DFT results

With DFT-r2SCAN, we obtain for monoclinic Ta3O6N [Cm] an electron mass (along b) of 0.47 m_e, an electron mass (at 17° from c) of 1.1 m_e and an electron mass (at 17° from the normal to the bc plane) of 3.3 m_e.
Calculations on monoclinic NaCoVSe3 [P2_1/m] with r2SCAN+SOC yield an orbital moments (spins along b, Co) of 0.081 μB and an orbital moments (spins along b, V) of -0.022 μB.
Calculations on Heusler Co2FeSi with optB88-vdW yield a spin moment of Co of 1.34 μB and a spin moment of Fe of 2.75 μB. Experiment gives it an ordered moment of 1.2 μB (L2_1 full Heusler, for Co, 300 K, XMCD at L2) and an ordered moment of 2.6 μB (L2_1 full Heusler, for Fe, 300 K, XMCD at L2).
Calculations on the (110) surface of BaY4In5 [P4/mmm] (8.0 Å film) with DFT-r2SCAN yield a surface energy of 0.8 J/m².
With r2SCAN and r2SCAN+rVV10, we obtain for orthorhombic LaAuTe2 [Pbcm] an electronic permittivity of 12.8, an ionic permittivity of 8.17, a refractive index of 3.58, a birefringence of 0.344, a reflectance below the gap of 0.317 and an electronic polarisability of 22.2 Å³ per formula unit.
Calculations on orthorhombic ZnBeS2 [Pmn2_1] with DFT-r2SCAN yield an electron Frohlich coupling of 0.702, an electron polaron binding of 39 meV, an electron polaron mass of 0.46 m_e and a mean longitudinal polar phonon of 54 meV.
With DFT-r2SCAN, we obtain for triclinic TiV3Mo3 [P-1] an elastic constant (C45) of -9.4 GPa, an elastic constant (C46) of -18.9 GPa and an elastic constant (C56) of 0.2 GPa.
With DFT-r2SCAN, we obtain for tetragonal Sr2LaPd4Sn3 [P-4m2] a states at the Fermi level per eV per atom of its element (Sr 4d) of 0.42, a states at the Fermi level per eV per atom of its element (La 5d) of 0.65, a states at the Fermi level per eV per atom of its element (La 4f) of 0.063, a states at the Fermi level per eV per atom of its element (Pd 4d) of 0.22, a states at the Fermi level per eV per atom of its element (Sn 5s) of 0.041 and a states at the Fermi level per eV per atom of its element (Sn 5p) of 0.59.
With r2SCAN with HSE06 band edges, we obtain for a Li atom occupying a Sr lattice site in orthorhombic SrSnO3 [Imma] (remark: The perfect crystal gains by a distortion that a defect or a carrier set off in another calculation, so it is probably unstable at 0 K, and these numbers are for the undistorted form) a zero phonon line (electron capture at charge 0) of 2.50 eV, a relaxation energy (electron capture at charge 0) of 0.97 eV, a mean phonon energy (electron capture at charge 0) of 51 meV, a lower bound on the Huang Rhys factor (electron capture at charge 0) of 19.2, a classical barrier to nonradiative capture (electron capture at charge 0) of 0.60 eV and an emission peak if radiative (electron capture at charge 0) of 1.53 eV.
With DFT-r2SCAN, we obtain for orthorhombic Hf3C2N [Immm] a bulk modulus of 259 GPa.
Calculations on Ca3ZnO4 [Pm-3m] with DFT (LDA) (remark: doubtful: the cell and its end members may not have kept one structure) yield an energy of mixing from CaO and ZnO in the Fm-3m structure of 77.29 meV/atom.
With r2SCAN+rVV10, we obtain for trigonal RbNaAsH [P3m1] an electron density of states mass of 0.27 m_e, an effective density of conduction states at 300 K of 3.4e+18 per cm³, a distance to the next conduction band of 1.38 eV, a hole mass of 1.6 m_e, a hole density of states mass of 2.5 m_e and an effective density of valence states at 300 K of 9.9e+19 per cm³.
With r2SCAN+D3(BJ), we obtain for BSeF [Amm2] a volume of 20 Å³ per atom.
With DFT-r2SCAN, we obtain for monoclinic Be2Ge2P3Sb [C2] a mean electron mass of 0.34 electron masses.
Calculations on Ta2N [P63/mmc] (on the lattice of Mo2N) with DFT-PBEsol yield a lowest optical phonon at the zone centre (negative if imaginary) of 41.87 cm⁻¹.
With GW (G0W0@HSE06), we obtain for perovskite YTiO3 a calculated least direct gap of 2.65 eV, a calculated band gap with spin-orbit coupling of 2.55 eV, a distance between the two spins' valence tops of 3.77 eV, a distance between the two spins' conduction bottoms of 0.27 eV, a quasiparticle weight at valence top of 0.75 and a quasiparticle weight at conduction bottom of 0.76. In the lab, it shows a band gap of 1.0 eV (orthorhombic perovskite, Mott gap) and a band gap of 0.6 eV (single crystal, 4 K, absorption onset).